RPA@r²SCAN predicts that half-Heusler ZrRhBi has an E_f of -0.81 eV atom⁻¹.
PBEsol+D3 predicts that Cu2HgSiSeS2Te [Cm, no. 8] (remark: doubtful: it includes the strain energy of another functional's geometry) has an E_f of -0.29 eV atom⁻¹.
r2SCAN meta-GGA predicts that TiNiAg [I4mm, no. 107] has an E_f of -0.15 eV atom⁻¹.
HSE06 hybrid DFT gives GaAlSe3 [Cc, no. 9] an E_f of -0.85 eV atom⁻¹.
r2SCAN meta-GGA gives HfTa3Ir4Sn4 [P-43m, no. 215] an E_f of -0.65 eV atom⁻¹.
vdW-DF3-opt2 gives enargite-type Cu3PS4 an E_f of -0.32 eV atom⁻¹.
r²SCAN+rVV10 gives SrLa2Te4 [I-42d] an E_f of -1.93 eV atom⁻¹.
GGA-PBEsol gives GaAl3AsP2Sb [Cm, no. 8] an E_f of -0.35 eV atom⁻¹.
r2SCAN meta-GGA gives Mg4HfNb3N8 [R-3m, no. 166] an E_f of -1.32 eV atom⁻¹.
vdW-DF-cx gives Re3Ge [I4/mmm, no. 139] (remark: doubtful: it includes the strain energy of another functional's geometry) an E_f of 0.38 eV atom⁻¹.
r2SCAN meta-GGA gives TiNi7 [P4/mmm, no. 123] an E_f of -0.18 eV atom⁻¹.
GGA-PBEsol predicts that MnCo8 [I4/mmm] has an E_f of 0.06 eV atom⁻¹.
r²SCAN+U predicts that spinel LiCr2O4 has an E_f of -2.25 eV atom⁻¹.
r2SCAN meta-GGA predicts that HfTa2Si [Cmcm] has an E_f of -0.51 eV atom⁻¹.
r²SCAN+rVV10 gives Cu3GeSe4 [I-42m, no. 121] an E_f of -0.30 eV atom⁻¹.
r2SCAN meta-GGA predicts that Fe3Co2Ni5 [P3m1] (remark: doubtful: it includes the strain energy of another functional's geometry) has an E_f of 0.03 eV atom⁻¹.
DFT-LDA gives alpha-SnSe [Pnma] an E_f of -0.43 eV atom⁻¹. When it is measured, the formation enthalpy is -89.96 kJ/mol.
r2SCAN meta-GGA gives K4IO5 [I4, no. 79] an E_f of -1.28 eV atom⁻¹.
optPBE-vdW gives TaNbPt4Al6 [I4/mmm, no. 139] an E_f of -0.72 eV atom⁻¹.
r2SCAN meta-GGA predicts that YCuAl [P-62m, no. 189] has an E_f of -0.49 eV atom⁻¹.
rev-vdW-DF2 predicts that VMo2PtSe8 [P2/m, no. 10] has an E_f of -0.42 eV atom⁻¹.
r2SCAN meta-GGA predicts that Ir4Rh [I4/m] has an E_f of -0.01 eV atom⁻¹.
r2SCAN meta-GGA gives VPd2Ag [P4/mmm, no. 123] an E_f of -0.18 eV atom⁻¹.
r2SCAN meta-GGA gives PrPd3S4 [Pm-3n] an E_f of -1.06 eV atom⁻¹.
r²SCAN+rVV10 predicts that Ba2S3 [I41md, no. 109] has an E_f of -1.96 eV atom⁻¹.
r²SCANh predicts that wurtzite-stannite Cu2CdGeS4 [Pmn21] has an E_f of -0.56 eV atom⁻¹.
r2SCAN meta-GGA predicts that SrCaAuAl [Amm2, no. 38] has an E_f of -0.51 eV atom⁻¹.
r2SCAN meta-GGA predicts that Sr2O(O3) [P42, no. 77] has an E_f of -1.74 eV atom⁻¹. Measurements on SrO2 (I4/mmm) find a formation enthalpy of -633.4 kJ/mol (298 K).
HSE06 hybrid DFT predicts that NaClF6 [R-3m] has an E_f of -0.95 eV atom⁻¹.
r2SCAN meta-GGA gives PmRhTeO6 [P-31c, no. 163] an E_f of -1.89 eV atom⁻¹.
r2SCAN meta-GGA predicts that BaZn2Sn2 [I4/mmm, no. 139] has an E_f of -0.45 eV atom⁻¹.
MS2 gives Ca4Hf3O10 [I4/mmm, no. 139] (remark: doubtful: it includes the strain energy of another functional's geometry) an E_f of -3.37 eV atom⁻¹.